{"compound": "rhombohedral BrKO3", "space_group": "#160", "method": "PBEsol", "lowest zone-center optical phonon frequency (negative if imaginary) [cm^-1]": 99.34}
{"compound": "tetragonal HfN2Zr", "space_group": "#123", "method": "MACE-MPA-0 (machine-learned potential)", "lowest zone-center optical phonon frequency (negative if imaginary) [cm^-1]": 113.8}
{"compound": "trigonal Ag2O4SnZn", "space_group": "#164", "method": "MACE-MPA-0 (machine-learned potential)", "lowest zone-center optical phonon frequency (negative if imaginary) [cm^-1]": 23.70}
{"compound": "zinc-blende OZn", "system": "+1.2% biaxial strain parallel to (001)", "measured": "unstrained OZn (P63mc): thermal conductivity = 54 W/(m K) (single crystal, along c, 300 K); unstrained OZn (wurtzite, P63mc): thermal conductivity = 0.54 W/(cm K) (approximate value), thermal conductivity = 60 W/(m K) (in the basal plane)", "method": "PBEsol", "lowest zone-center optical phonon frequency (negative if imaginary) [cm^-1]": 371.0, "lattice thermal conductivity (κ_xx + κ_yy + κ_zz)/3 at 300 K [W/m·K]": 52.34, "phonon thermal conductivity κ_ph in the plane normal to c at 300 K [W/m·K]": 51.94, "κ_L along the c axis at 300 K [W/m·K]": 53.13, "Tr(κ_L)/3 at 300 K with zero isotopic mass variance [W/m·K]": 58.46}
{"compound": "trigonal Al2As3In", "space_group": "#156", "method": "PBEsol", "lowest zone-center optical phonon frequency (negative if imaginary) [cm^-1]": 46.52, "lattice thermal conductivity (κ_xx + κ_yy + κ_zz)/3 at 300 K [W/m·K]": 20.06, "phonon thermal conductivity κ_ph in the plane normal to c at 300 K [W/m·K]": 23.89, "κ_L along the c axis at 300 K [W/m·K]": 12.39, "Tr(κ_L)/3 at 300 K with zero isotopic mass variance [W/m·K]": 20.08}
{"compound": "hexagonal C2VW", "space_group": "#187", "method": "PBEsol", "lowest zone-center optical phonon frequency (negative if imaginary) [cm^-1]": 203.4, "ρ_ab (phonon-limited, 300 K) [μΩ·cm]": 33.89, "c-axis electron-phonon resistivity at 300 K [μΩ·cm]": 67.92, "electron-phonon interaction constant lambda": 0.708, "electronic MFP λ_e (T = 300 K) [nm]": 2.865}
{"compound": "tetragonal C2TiV", "space_group": "#123", "method": "r2SCAN", "lowest zone-center optical phonon frequency (negative if imaginary) [cm^-1]": 281.4}
{"compound": "NaCl-type SY", "system": "-1% axial strain in the [110] direction", "method": "PET-OMat-S (machine-learned potential)", "lowest zone-center optical phonon frequency (negative if imaginary) [cm^-1]": 280.6}
{"compound": "hexagonal Au2CuIn", "space_group": "#187", "method": "PBEsol", "lowest zone-center optical phonon frequency (negative if imaginary) [cm^-1]": 45.22}
{"compound": "CrB-type BV", "space_group": "#63", "method": "PET-OMAD-S (machine-learned potential)", "lowest zone-center optical phonon frequency (negative if imaginary) [cm^-1]": 285.1}
{"compound": "Li3Sb", "space_group": "Fm-3m", "system": "+0.8% biaxial strain in the (001) plane", "method": "PBEsol", "lowest zone-center optical phonon frequency (negative if imaginary) [cm^-1]": 169.2}
{"compound": "ceria (CeO2)", "space_group": "Fm-3m", "system": "-2% biaxial strain in the (001) plane", "method": "r2SCAN", "lowest zone-center optical phonon frequency (negative if imaginary) [cm^-1]": 292.2}
{"compound": "trigonal AlGaInP3", "space_group": "#156", "method": "GFN1-xTB (tight binding)", "lowest zone-center optical phonon frequency (negative if imaginary) [cm^-1]": 50.33}
{"compound": "hexagonal AgK5S3", "space_group": "#189", "method": "LDA", "lowest zone-center optical phonon frequency (negative if imaginary) [cm^-1]": -40.02}
{"compound": "trigonal IMgPZn", "space_group": "#156", "method": "SevenNet-0 (machine-learned potential)", "lowest zone-center optical phonon frequency (negative if imaginary) [cm^-1]": 30.54}
{"compound": "rhombohedral GeN2Zn", "space_group": "#166", "method": "PET-MAD-S 1.6+D3(BJ) (machine-learned potential)", "lowest zone-center optical phonon frequency (negative if imaginary) [cm^-1]": 108.2}
{"compound": "Sb2Te3", "system": "freestanding sheet", "method": "r2SCAN", "lowest zone-center optical phonon frequency (negative if imaginary) [cm^-1]": 45.04}
{"compound": "rutile-type O2Si", "measured": "thermal conductivity = 80 W/(m K) (single crystal, 295 K, time-domain thermoreflectance)", "method": "PBEsol", "lowest zone-center optical phonon frequency (negative if imaginary) [cm^-1]": 216.7, "lattice thermal conductivity (κ_xx + κ_yy + κ_zz)/3 at 300 K [W/m·K]": 82.84, "phonon thermal conductivity κ_ph in the plane normal to c at 300 K [W/m·K]": 64.79, "κ_L along the c axis at 300 K [W/m·K]": 119.0, "Tr(κ_L)/3 at 300 K with zero isotopic mass variance [W/m·K]": 84.70}
{"compound": "rhombohedral Al2NP", "space_group": "#160", "method": "vdW-DF-C09", "lowest zone-center optical phonon frequency (negative if imaginary) [cm^-1]": 147.2}
{"compound": "Ti", "space_group": "P6/mmm", "system": "at 8 GPa", "measured": "Ti (P63/mmc) at ambient pressure: resistivity = 45.35 μΩ cm (single crystal, in the basal plane, 273 K), resistivity = 48 μΩ cm (single crystal, along c, 273 K), electron–phonon coupling constant = 0.38 (empirical, from tunnelling, Tc and specific heat)", "method": "r2SCAN", "lowest zone-center optical phonon frequency (negative if imaginary) [cm^-1]": 159.7, "ρ_ab (phonon-limited, 300 K) [μΩ·cm]": 48.30, "c-axis electron-phonon resistivity at 300 K [μΩ·cm]": 46.66, "electron-phonon interaction constant lambda": 0.441, "electronic MFP λ_e (T = 300 K) [nm]": 3.472}
{"compound": "fluorite-type H2La", "system": "+0.5% biaxial strain parallel to (001)", "method": "PET-MAD-S 1.6 (machine-learned potential)", "lowest zone-center optical phonon frequency (negative if imaginary) [cm^-1]": 793.5}
{"compound": "trigonal AlBaGeH", "space_group": "#156", "system": "under 8 GPa pressure", "method": "PET-MAD-S 1.6 (machine-learned potential)", "lowest zone-center optical phonon frequency (negative if imaginary) [cm^-1]": 137.2}
{"compound": "rhombohedral CCaN2", "space_group": "#166", "system": "+1.5% axial strain in the [0001] direction", "method": "PBEsol", "lowest zone-center optical phonon frequency (negative if imaginary) [cm^-1]": 245.5, "lattice thermal conductivity (κ_xx + κ_yy + κ_zz)/3 at 300 K [W/m·K]": 18.50, "phonon thermal conductivity κ_ph in the plane normal to c at 300 K [W/m·K]": 17.24, "κ_L along the c axis at 300 K [W/m·K]": 21.02, "Tr(κ_L)/3 at 300 K with zero isotopic mass variance [W/m·K]": 18.77}
{"compound": "AlB2-type B2Mg", "space_group": "#191", "system": "under 5 GPa pressure", "method": "LDA", "lowest zone-center optical phonon frequency (negative if imaginary) [cm^-1]": 367.3}
{"compound": "trigonal C3Hf2Ta", "space_group": "#164", "method": "LDA", "lowest zone-center optical phonon frequency (negative if imaginary) [cm^-1]": 109.8}
{"compound": "rhombohedral C2SiTa", "space_group": "#160", "method": "PET-OMat-S (machine-learned potential)", "lowest zone-center optical phonon frequency (negative if imaginary) [cm^-1]": 143.6}
{"compound": "tetragonal Pt2Si", "method": "PET-MAD-S 1.6 (machine-learned potential)", "remark": "doubtful", "lowest zone-center optical phonon frequency (negative if imaginary) [cm^-1]": 154.3}
{"compound": "PdTe2", "space_group": "P-3m1", "measured": "resistivity = 24 μΩ cm (hexagonal layered P-3m1, single crystal, in the basal plane, 300 K, four-probe electrical resistivity), resistivity = 60 μΩ cm (CdI2 type, ceramic, 300 K, electrical resistivity), electron–phonon coupling constant = 0.572 (by McMillan's formula, McMillan equation)", "method": "r2SCAN", "lowest zone-center optical phonon frequency (negative if imaginary) [cm^-1]": 75.27, "ρ_ab (phonon-limited, 300 K) [μΩ·cm]": 22.45, "c-axis electron-phonon resistivity at 300 K [μΩ·cm]": 26.82, "electron-phonon interaction constant lambda": 0.558, "electronic MFP λ_e (T = 300 K) [nm]": 6.772}
{"compound": "rock-salt NbC", "space_group": "Fm-3m", "system": "+1.6% biaxial strain in the (111) plane, other dimensions held", "method": "MEAM (force field)", "lowest zone-center optical phonon frequency (negative if imaginary) [cm^-1]": 515.6}
{"compound": "trigonal In2N3Sc", "space_group": "#164", "method": "MACE-MPA-0 (machine-learned potential)", "lowest zone-center optical phonon frequency (negative if imaginary) [cm^-1]": 91.65}
{"compound": "tetragonal MoNbV", "space_group": "#107", "method": "r2SCAN", "lowest zone-center optical phonon frequency (negative if imaginary) [cm^-1]": 190.0}
{"compound": "tetragonal CMoW", "space_group": "#119", "method": "r2SCAN", "lowest zone-center optical phonon frequency (negative if imaginary) [cm^-1]": 128.7}